Simulation summary

## CsScCl2F2 (P4/mmm)
r2SCAN+rVV10 results
electric field gradient Vzz at F: 6.13 ×10²¹ V/m²
asymmetry parameter of the electric field gradient at F: 0.02

## Sr2Co4GaSi3 (P4mm)
r²SCAN results
volume: 17 Å³/atom

## C6H5N2O6Rb (P2_1/c)
r2SCAN+rVV10 results
electric field gradient Vzz at Rb: -2.58 ×10²¹ V/m²
asymmetry parameter of the electric field gradient at Rb: 0.30
magnitude of CQ(Rb): 8.31 MHz
highest Rb NQR frequency: 4.22 MHz

## Pr-Fe-Au compound Pr6Fe13Au (I4/mcm)
r²SCAN results
Pr 5d contribution to N(EF) in states per eV per Pr atom: 1.03
Fe 3d contribution to N(EF) in states per eV per Fe atom: 0.55
Au 5d contribution to N(EF) in states per eV per Au atom: 0.076

## thallium cadmium manganese fluoride Tl2CdMnF6 (Fm-3m)
r2SCAN+U results
Néel point: 3.7 K
magnetic ordering temperature in the mean-field approximation: 9.5 K
Curie-Weiss temperature θCW: -26 K
energy width of the spin-wave spectrum: 1.9 meV
fastest spin-wave speed: 1.2 km/s
minimum spin-wave velocity: 0.25 km/s

## Pd-Cu-Al compound PdCuAl3 (P3m1)
r²SCAN results
Pd 4d contribution to N(EF) in states per eV per Pd atom: 0.097
Cu 3d contribution to N(EF) in states per eV per Cu atom: 0.055
Al 3p contribution to N(EF) in states per eV per Al atom: 0.19

## (010)-oriented orthorhombic FeB4 surface, outermost layer half a plane of B, subsurface B and B and, on the other side, outermost layer half a plane of B, subsurface Fe
r²SCAN results
average surface energy: 3.41 J/m2
average of the principal surface stresses (mean of both faces, tension positive): 6.9 N/m

## Nb-Ru-Ga compound NbRuGa (P-62m)
r²SCAN results
mean ε2 over 800–2500 nm (interband only, no Drude term): 21

## indium tungsten oxide InWO4 (P2_1/c)
r2SCAN+U shifted to the HSE06 gap results
refractive index at 10° from [001] at a wavelength of 589 nm: 2.11
refractive index nb at 589 nm: 2.18
refractive index (589 nm, nearly ⊥ bc plane): 2.61

## MgZnSeS (R3m), electrons
r2SCAN with spin–orbit coupling results
Seebeck coefficient α for a doping density of 1e+18/cm³ at 600 K: -367 μV K⁻¹
Seebeck coefficient α for a doping density of 1e+19/cm³ at 600 K: -181 μV K⁻¹
Seebeck coefficient α for a doping density of 1e+20/cm³ at 600 K: -57 μV K⁻¹

## nickel chromium selenide NiCrSe2 (P2_1/c)
r2SCAN+rVV10 results
minimum nickel–selenium bond distance d_min: 2.32 Å
minimum chromium–selenium bond distance d_min: 2.50 Å

## scandium tin telluride ScSnTe (P4/nmm), biaxial ε∥ = -1%, (001) plane
LDA results
lowest q = 0 optical phonon frequency ν_opt (minus sign if imaginary): 31.60 cm-1

## molybdenum gold nitride Mo3AuN (Pm-3m)
r²SCAN results
Mo 4d contribution to N(EF) in states per eV per Mo atom: 1.15
Au 5d contribution to N(EF) in states per eV per Au atom: 0.24
N 2p contribution to N(EF) in states per eV per N atom: 0.13

## RhPTe (Pbca)
r2SCAN shifted to the HSE06 gap results
refractive index n (λ → ∞): 4.26
optical dielectric constant: 18.1
refractive index at a wavelength of 589 nm: 5.34
Δn (long-wavelength limit): 0.031
refractive-index anisotropy at 589 nm: 0.103
direct absorption edge (α = 1 μm⁻¹): 1.50 eV

## potassium lanthanum bismuth telluride K3La2BiTe6 (C2/m)
r2SCAN+rVV10 results
distance to the convex hull: 8 meV per atom
cohesive energy of the solid: 3.80 eV/atom
ρ: 5.02 g/cm^3
SOC-corrected formation energy: -1.372 eV/atom

## CaCrP2O7 (P-1)
HSE06 results
optical dielectric constant: 2.83
optical index n: 1.68
optical anisotropy Δn: 0.030
below-gap reflectance: 0.065
electronic contribution to the polarizability: 11.9 Å³ per formula unit

## SiO2–GeO2–BaO glass (61 mol% SiO2, 26 mol% GeO2, 13 mol% BaO)
r2SCAN+rVV10 results
remark: a learned potential made the glass
mass density: 3.250 g/cm^3
tensile modulus: 58.106 GPa
cation coordination number (mean): 4.512
average bond length d_avg: 1.928 Å
energy of formation: -2.693 eV/atom

## ordered YSe0.5S0.5 (R3m)
r²SCAN results
elastic tensor component C11: 149 GPa
elastic tensor component C12: 46.0 GPa
elastic tensor component C13: 62.7 GPa
elastic tensor component C33: 160 GPa
elastic tensor component C44: 65.5 GPa
elastic tensor component C14: -11.5 GPa

## Ba2Mg4Ga3Al (P-4m2)
r²SCAN results
volume: 26 Å³/atom

## Mo4Co2C (Fd-3m)
r²SCAN results
normalized volume derivative of the magnetic moment, (V/M)(dM/dV): 2.22
modulus of hydrostatic compression: 284 GPa

## KAgF4 (I4/mcm)
r²SCAN results
ΔE(VB1–VB2): 0.02 eV

## Ni-Ir-Pt compound NiIr2Pt (I-4m2)
r²SCAN results
CIELAB lightness: 89
a* value: -1
CIE 1976 b* coordinate: 1
C* (CIELAB color): 1

## SnB4S7 (Pmn2_1)
HSE06 results
optical dielectric constant: 6.74
optical index n: 2.60
optical anisotropy Δn: 0.163
below-gap reflectance: 0.197
electronic contribution to the polarizability: 30.7 Å³ per formula unit

## CsCuCl3 (P6122)
HSE06 results
magnitude of the largest Cu magnetic moment within atomic spheres: 0.66 Bohr magnetons
magnitude of the largest Cl magnetic moment within atomic spheres: 0.12 Bohr magnetons
lab value: ordered moment = 0.58 μB (for Cu, at 4.2 K, by neutron diffraction, on a single crystal)